First-principles data

Hf1 Mo1 Zr1 (I4mm, #107) by PBEsol (remark: without LO-TO splitting) → top optical phonon 187 cm-1
Cd2 O4 Zr1 (Pbam, #55) by r2SCAN+D3(BJ)-ATM (remark: without LO-TO splitting) → top optical phonon 646 cm-1
Ba1 In1 Pt1 Sn2 (Imm2, #44), -1.6% biaxial strain in the (001) plane by r2SCAN (remark: without LO-TO splitting) → top optical phonon 175 cm-1
Zr3Pd2Cu (Cmmm) by EAM (force field) (remark: doubtful: it relaxed to a cell whose proportions differ from the given one's by over 8%; without LO-TO splitting) → top optical phonon 216 cm-1
Fe1 Nb1 Ti2 V2 (C2/m, #12), -4.5% biaxial strain in the (100) plane by r2SCAN (remark: without LO-TO splitting) → top optical phonon 409 cm-1
rock-salt beryllium oxide by PBEsol (remark: without LO-TO splitting) → top optical phonon 99 cm-1; vs lab value: BeO (bromellite, P63mc): highest zone-centre phonon 1097 cm⁻¹ (Raman)
Au2 Ga2 Sr1 (P4/nmm, #129) by r2SCAN (remark: without LO-TO splitting) → top optical phonon 180 cm-1
Mo1 O3 Zn1 (R-3, #148) by PBEsol (remark: without LO-TO splitting) → top optical phonon 683 cm-1
Ag2 S2 Se1 Si1 (Imm2, #44) by PET-OMAD-S (machine-learned potential) (remark: without LO-TO splitting) → top optical phonon 552 cm-1
SrCa3O4 (Pm-3m) by r2SCAN (remark: without LO-TO splitting) → top optical phonon 406 cm-1
Mg2 S4 Se3 Zn5 (R3m, #160) by PET-MAD-S 1.6 (machine-learned potential) (remark: without LO-TO splitting) → top optical phonon 379 cm-1
Al2 In1 N4 Sc1 (P-4m2, #115), at 5 GPa by PET-OMat-S+D3(BJ) (machine-learned potential) (remark: without LO-TO splitting) → top optical phonon 751 cm-1
Ba2 Cu1 S3 (Immm, #71) by r2SCAN (remark: without LO-TO splitting) → top optical phonon 293 cm-1
hexagonal cerium(III) oxide by r2SCAN+U (remark: without LO-TO splitting) → top optical phonon 434 cm-1; vs lab value: highest zone-centre phonon 409 cm⁻¹ (powder, Raman spectroscopy)
aluminum thiophosphate (P222, #16) by r2SCAN+rVV10 (remark: without LO-TO splitting) → top optical phonon 599 cm-1
Pd5 Sc4 Zr1 (P4/mmm, #123) by MACE-MPA-0 (machine-learned potential) (remark: without LO-TO splitting) → top optical phonon 206 cm-1
Ba5 O13 P3 (P63/m, #176) by r2SCAN (remark: without LO-TO splitting) → top optical phonon 1071 cm-1
ZnHfO3 (R3c) by PET-OMat-S (machine-learned potential) (remark: without LO-TO splitting) → top optical phonon 736 cm-1
B1 Pr1 S3 (Pna21, #33) by r2SCAN (remark: without LO-TO splitting) → top optical phonon 878 cm-1
Rh6PtCu (C2/m) by PBEsol (remark: without LO-TO splitting) → top optical phonon 247 cm-1
HfTiO4 (P-421m) by PBEsol (remark: without LO-TO splitting) → top optical phonon 801 cm-1
Pd5Pt (P4/mmm) by HISS (remark: without LO-TO splitting) → top optical phonon 219 cm-1
Ge1 Si4 Sn3 (Pmm2, #25) by PET-OMAD-S (machine-learned potential) (remark: without LO-TO splitting) → top optical phonon 432 cm-1
O7 Si2 V2 (P-1, #2) by r2SCAN+U (remark: without LO-TO splitting) → top optical phonon 1223 cm-1
Cr6 N2 Pd1 Pt1 (Fm-3m, #225), +2.25% shear strain between [001] and [110] by PBEsol (remark: doubtful: the cells may be in different spin or electronic states, so their differences needn't come from the stated change; without LO-TO splitting) → top optical phonon 711 cm-1
Co4 Fe1 Mn3 (P4/mmm, #123) by MEAM (force field) (remark: without LO-TO splitting) → top optical phonon 284 cm-1
Ba5Ir2O10 (C2221) by PBEsol+U (remark: without LO-TO splitting) → top optical phonon 704 cm-1
Ru1 Ti2 V2 (R-3m, #166) by HSE06 (remark: without LO-TO splitting) → top optical phonon 317 cm-1
Cu1 Mo1 Zr2 (Fm-3m, #225) by HSE06 (remark: without LO-TO splitting) → top optical phonon 195 cm-1
Fe1 V4 Zn1 (P4/mmm, #123) by MACE-MPA-0 (machine-learned potential) (remark: without LO-TO splitting) → top optical phonon 251 cm-1
La1 O3 Tl1 (Pnma, #62) by r2SCAN (remark: without LO-TO splitting) → top optical phonon 523 cm-1
RbNa2CuO2 (I4/mmm) by GAM (remark: doubtful: it relaxed to a cell whose proportions differ from the given one's by over 8%; without LO-TO splitting) → top optical phonon 563 cm-1